Calculated properties

molybdenum oxide trifluoride (MoOF3) [P2_1/c]
functional: r²SCAN
volume: 13.8 Å³ per atom

L-Mg2NF
functional: LAK
volume: 10.9 Å³ per atom
experimental value: volume 11.00 Å³/atom (diffraction)

PdAu7 intermetallic [Fm-3m]
functional: HISS
volume: 17.2 Å³ per atom

cadmium beryllium zinc sulfide CdBeZn2S4 [I-42m]
functional: PET-OMat-S (machine-learned potential)
volume: 19.8 Å³ per atom

ThCr2Si2-type SrRh2As2, under uniaxial strain of +1.2% in the [001] direction
functional: OFR2
volume: 19.6 Å³ per atom

CsI7Br12 [P-1]
functional: r²SCAN+rVV10
volume: 41.6 Å³ per atom

barium zinc oxide Ba3ZnO4 [R-3c]
functional: r²SCAN
volume: 18.6 Å³ per atom

Mn3Rh3Se8 [R-3m]
functional: r²SCAN
volume: 21.0 Å³ per atom

SnGeSi6 [I-4], 1/1 SL
functional: r²SCAN
volume: 22.0 Å³ per atom

Sr5Sn2Ge [Pbcm]
functional: r²SCAN
volume: 36.3 Å³ per atom

NbVPt8 intermetallic [Cmmm]
functional: SCAN+rVV10
volume: 14.7 Å³ per atom

magnesium chromium tantalum oxide Mg2CrTa2O8 [P-1]
functional: r²SCAN+U
volume: 11.4 Å³ per atom